DFT results

Compound & Space group & System & Functional & Remark & Result & experiment \\
\hline
orthorhombic CaGaInSn & Pmmm, #47 & - & r²SCAN & - & plasma frequency 7.21 eV; rms Fermi velocity 11.1 ×10⁵ m/s; resistivity times mean free path 11.0 ×10⁻¹⁶ Ω m²; lowest plasma frequency 6.32 eV; highest plasma frequency 7.95 eV; resistivity times mean free path along best axis 9.26 ×10⁻¹⁶ Ω m² & - \\
MgGeN2 & I-42d & Mg on Ge's site & r2SCAN with HSE06 band edges & further charges may be stable & zero phonon line (electron capture at charge -1) 2.13 eV; relaxation energy (electron capture at charge -1) 0.58 eV; mean phonon energy (electron capture at charge -1) 67 meV; lower bound on the Huang Rhys factor (electron capture at charge -1) 8.7; classical barrier to nonradiative capture (electron capture at charge -1) 1.03 eV; emission peak if radiative (electron capture at charge -1) 1.55 eV & - \\
tetragonal AlBeGaSe$_4$ & I$\bar{4}$, #82 & - & r²SCAN & - & mean Bader basin volume (Be) 2.5 Å³; mean Bader basin volume (Ga) 14.3 Å³; mean Bader basin volume (Al) 6.3 Å³; mean Bader basin volume (Se) 33.5 Å³ & - \\
Pb3ZnS2Se2 & P3m1 & - & PBEsol & - & energy of formation -0.39 eV per atom & - \\
rhombohedral As$_2$Au$_3$K$_3$ & R$\bar{3}$m, #166 & at 300 K & r2SCAN+rVV10 & - & lattice thermal conductivity within one 100 nm grain (a) 0.55 W/(m K); lattice thermal conductivity within one 100 nm grain (b) 0.55 W/(m K); lattice thermal conductivity within one 100 nm grain (c) 0.47 W/(m K) & - \\
KTaCl6 & C2/c & - & r2SCAN+rVV10 & - & energy above hull 0.0 meV/atom; cohesive energy 4.01 eV/atom; density 3.46 g/cm³; formation energy with spin-orbit coupling -1.864 eV/atom & - \\
Hf2BiSb3 & Fmm2 & - & PBEsol & - & volume 23.7 Å³ per atom & - \\
orthorhombic Co$_2$Si(100)/triclinic HfZrO$_4$(001) [baddeleyite (001)] stack & - & - & r2SCAN+rVV10 with HSE06 band edges & this method failed a lab check: a barrier's change between two metals on one substrate & electron barrier 1.87 eV; hole barrier 3.50 eV & - \\
CsCuPaS4 & P21/m & - & HSE06 & - & theoretical band gap 0.00 eV & - \\
hexagonal La$_4$OSe$_6$V & P6$_3$mc, #186 & - & r2SCAN and PBEsol+U & - & largest longitudinal e 0.26 C/m²; largest longitudinal d 2.8 pC/N; largest shear d 6.1 pC/N; size of hydrostatic d 1.6 pC/N; largest longitudinal g 14.8 mV m/N; largest thickness coupling k2 0.3 % & - \\
trigonal Bi$_2$Zn & P$\bar{3}$m1, #164 & - & PBEsol+D3 & - & mean Fermi velocity 8.028 10⁵ m/s & - \\
CuC$_4$N$_2$H$_4$Cl$_2$ & - & neutral antisite C on the N sublattice (C$_{N}$) in a sheet, 26-atom cell & r²SCAN & - & net spin moment of the cell 1 μB; largest spin moment on one atom 0.601 μB & - \\
monoclinic Ag$_2$CuRbTe$_2$ & C2/m, #12 & - & r2SCAN+rVV10 & - & nearest neighbours (Cu–Te) 2.62 Å; nearest neighbours (Ag–Te) 2.76 Å; nearest neighbours (Rb–Te) 3.67 Å & - \\
theta-Al$_2$Cu & - & - & OFR2 & - & bulk modulus 110 GPa & bulk modulus = 117 GPa (powder, equation of state fit) \\
cubic Cl$_8$Na$_6$Sn & Fm$\bar{3}$m, #225 & - & r2SCAN+rVV10 shifted to the HSE06 gap & - & onset of direct absorption at 10 per μm 4.55 eV; direct absorption at 589 nm 0.00 per μm; efficiency of an ideal solar cell 0.5 μm thick by direct absorption 0.0 % & - \\
rhombohedral MoNb$_2$Se$_4$Te$_2$ & R3m, #160 & - & r2SCAN+rVV10 & - & shear modulus 25.9 GPa; Young's modulus 64.7 GPa; Poisson ratio 0.25; density 6.70 g/cm³; hydrostatic bulk modulus 34.7 GPa; universal anisotropy index 3.5 & - \\